Simulation summary

TaTi2Mo5 [I4/mmm] by r2SCAN+SOC → E_form -0.10 eV per atom
Ta2PtSe7 [C2/m] by r2SCAN+rVV10 → E_form -0.72 eV per atom
Sr2LuRuO6 [P4/mmm] by r²SCAN (remark: not the ground state) → E_form -2.59 eV per atom
Mo4Al3 [Fmmm] by r2SCAN+SOC (remark: doubtful: it includes the strain energy of another functional's geometry) → E_form -0.13 eV per atom
antifluorite Rb2O [Fm-3m] by PBE+D3 → E_form -1.02 eV per atom [expt.: formation enthalpy = -339 kJ/mol (298 K, Kubaschewski thermochemical tables)]
CmSeI [Pmmn] by r2SCAN+rVV10 → E_form -1.81 eV per atom
YCu12 [I4/mmm] by r²SCAN → E_form -0.07 eV per atom
LiAlCl4 [I-4] by r²SCAN → E_form -1.91 eV per atom
TlBa2InO5 [Ima2] by r²SCAN → E_form -2.06 eV per atom
InBPSb [R3m] by PBEsol → E_form 0.24 eV per atom
beta-TeO2 [Pbca], no spin by r2SCAN+rVV10 → E_form -1.11 eV per atom [expt.: TeO2 (tellurite, Pbca): formation enthalpy = -77.1 kcal/mol]
SrCoSi2 [Cmcm] by r²SCAN → E_form -0.47 eV per atom
K2ScNpS4 [P2/m] by r2SCAN+rVV10 → E_form -1.98 eV per atom
KTl2UI6 [R3] by r2SCAN+U → E_form -1.16 eV per atom
Ag2MnSbS4 [I-42m] by r²SCAN → E_form -0.38 eV per atom
Ta4Ru [I4/m] by mBEEF (remark: doubtful: it includes the strain energy of another functional's geometry) → E_form -0.23 eV per atom
HfZrZnIn [P4mm] by RPA@r2SCAN → E_form -0.24 eV per atom
Sr2PdHfO6 [Fm-3m] by r²SCAN → E_form -2.63 eV per atom
BaMg2Sc2N4 [C2/m] by r²SCAN → E_form -1.39 eV per atom
YMgCu4 [F-43m] by r²SCAN → E_form -0.22 eV per atom
AgCuCdGeSe4 [I-4] by r2SCAN+rVV10 → E_form -0.37 eV per atom
Ba2AgSb [Fm-3m] by LDA → E_form -0.72 eV per atom
ScTiAl6 [P-6m2] by r²SCAN → E_form -0.39 eV per atom
BaPt2Au4 [I4/mmm] by MACE-MPA-0 (machine-learned potential) → E_form -0.33 eV per atom
CaMgAsCl [R-3m] by r2SCAN+rVV10 → E_form -1.74 eV per atom
TiNb2Al3 [P4/mmm] by r²SCAN → E_form -0.39 eV per atom
Na2MnNpCl8 [P2/m] by r2SCAN+U+rVV10 → E_form -1.96 eV per atom
AuCNS [R3m] by HSE06 → E_form 0.42 eV per atom
orpiment (As2S3) [P21/c] by r2SCAN+rVV10 → E_form -0.17 eV per atom [expt.: formation enthalpy = -85.8 kJ/mol (α, orpiment, 298.15 K)]
Mn3FeGe3 [Cm] by r²SCAN → E_form -0.08 eV per atom
KSc5Po8 [C2/m] by r2SCAN+rVV10 → E_form -1.14 eV per atom
HfAu4 [I4/m] by r²SCAN → E_form -0.42 eV per atom